DFT results

Formula  Space group  Functional  Remark  Mean atomic volume [Å^3/atom]  experiment
Na<sub>2</sub>Zn<sub>9</sub>Al<sub>8</sub> intermetallic  R-3m, #166  DFT (r2SCAN)  -  16.9  -
cesium lithium zinc sulfide CsLiZnS<sub>2</sub>  I-4m2, #119  PET-OMAD-S (machine-learned potential)  -  22.1  -
Cu2Ag3In4  C2/m  DFT (r2SCAN)  -  19.7  -
Ni2 Sb2 Se5  Cmc2<sub>1</sub>, #36  r2SCAN+rVV10  -  21.6  -
Sr<sub>3</sub>Mg<sub>4</sub>Ga<sub>4</sub> intermetallic  Immm, #71  DFT (r2SCAN)  -  26.5  -
V<sub>4</sub>NbGa<sub>3</sub> intermetallic  I4/mmm, #139  DFT (r2SCAN)  -  14.3  -
lithium hafnium sulfide Li<sub>2</sub>HfS<sub>3</sub>  C2/m, #12  DFT (r2SCAN)  -  17.8  -
cesium lithium mercury fluoride CsLiHgF<sub>6</sub>  P312, #149  hybrid DFT (HSE06)  -  19.1  -
ScVAl intermetallic  Imma, #74  DFT (r2SCAN)  -  18.1  -
lead fluoride PbF<sub>4</sub>  I-43m, #217  HSE06+D3  doubtful: two programs disagree under rev-vdW-DF2  14.5  PbF4 (I4/mmm): volume 14.48 Å³/atom (diffraction)
tantalum antimonide Ta<sub>4</sub>Sb  I4/m, #87  DFT (r2SCAN)  -  18.6  -
sodium copper hafnium telluride Na<sub>2</sub>Cu<sub>2</sub>HfTe<sub>4</sub>  C2/m, #12  BEEF-vdW  -  26.3  -
Ni1 P1 S1  P2<sub>1</sub>3, #198  DFT (r2SCAN)  -  14.2  volume 14.16 Å³/atom (diffraction)
BaTaNO2  P4mm  hybrid DFT (HSE06)  -  14.2  -
As5 Ga3 In3 Sb1  Pmm2, #25  hybrid DFT (HSE06)  -  26.6  -
ordered CuGa<sub>0.5</sub>Al<sub>0.5</sub>S<sub>2</sub>  I-4, #82  HSE06+D3  -  18.1  -